Simulation summary

formula	space group	method	remark	result	expt.
Pd1 Pu1 Sn1	P63/mmc	r²SCAN	-	distance between the nearest palladium and tin atoms 2.85 Å; Pu–Pu nearest-neighbor distance 3.04 Å	-
orthorhombic platinum silicide	Pnma	the RPA on formation and cohesion (on r2SCAN's orbitals)	-	atomisation energy per atom within the random phase approximation (RPA) 5.65 eV per atom; RPA energy of formation ΔEf -0.62 eV per atom	formation enthalpy -120 kJ/mol, or -0.62 eV/atom (298.15 K)
C16H12Cl4N2O2	C2/c	r2SCAN+rVV10	-	absolute value of eQV_zz/h at the nitrogen nucleus 1.66 MHz; highest nuclear quadrupole resonance frequency of nitrogen 1.64 MHz	-
ordered InI0.25Br0.75	Cmmm	r2SCAN+rVV10 shifted to the HSE06 gap	-	refractive index in the long-wavelength limit 2.55; electronic part of the relative permittivity (εel) 6.51; index of refraction at 589 nm 2.89; optical anisotropy Δn in the long-wavelength limit 0.008; optical birefringence at 589 nm 0.014; optical absorption edge at 1 μm⁻¹ (direct transitions only) 1.58 eV	-
orthorhombic gallium(III) selenide	-	HSE06 + spin-orbit coupling	-	a-axis electrical conductivity per relaxation time σ/τ of the undoped material at 900 K 0.00042 ×10¹⁸ per Ω m s; b-axis electrical conductivity per relaxation time σ/τ of the undoped material at 900 K 0.00017 ×10¹⁸ per Ω m s; intrinsic electrical conductivity in the c direction divided by the relaxation time at 900 K 0.00025 ×10¹⁸ per Ω m s	-
amorphous arsenic-selenium-sulfur (33 at.% As, 28 at.% Se and 39 at.% S)	-	r2SCAN with HSE06's shift	a learned potential made the glass; this method failed a lab check: Tauc gap, between like materials	computed Tauc band gap 1.881 eV	-
Cu1 Mn5 O16 P4	P21	r2SCAN+U shifted to the HSE06 gap	-	refractive index in the long-wavelength limit 1.73; electronic part of the relative permittivity (εel) 3.01; index of refraction at 589 nm 1.84; optical anisotropy Δn in the long-wavelength limit 0.073; optical birefringence at 589 nm 0.157; optical absorption edge at 1 μm⁻¹ (direct transitions only) 2.24 eV	-
filled skutterudite LaFe4Sb12(1 0 0)	-	r²SCAN	-	surface energy per unit area 0.73 J/m2	-
Ta1 Ti5	Cm	r²SCAN	-	plasma energy 2.37 eV; root-mean-square Fermi velocity 1.92 ×10⁵ m/s; ρλ 18.3 ×10⁻¹⁶ Ω m²; ωp,min 2.08 eV; largest intraband plasma frequency 2.58 eV; electrical resistivity times electron mean free path (ρ·λ) for transport along the best axis 16.1 ×10⁻¹⁶ Ω m²	-
Zr3TiSe8	R-3m	r2SCAN+rVV10	-	K0 33 GPa	-
Rb2ReBr4F2	C2/m	r2SCAN+rVV10	-	unsigned on-site spin magnetic moment (Re, w/ SOC) 1.34 Bohr magnetons	-
Ba3 S2 Se1	P-3m1	PET-MAD-S 1.6 (machine-learned potential)	-	K0 43 GPa	-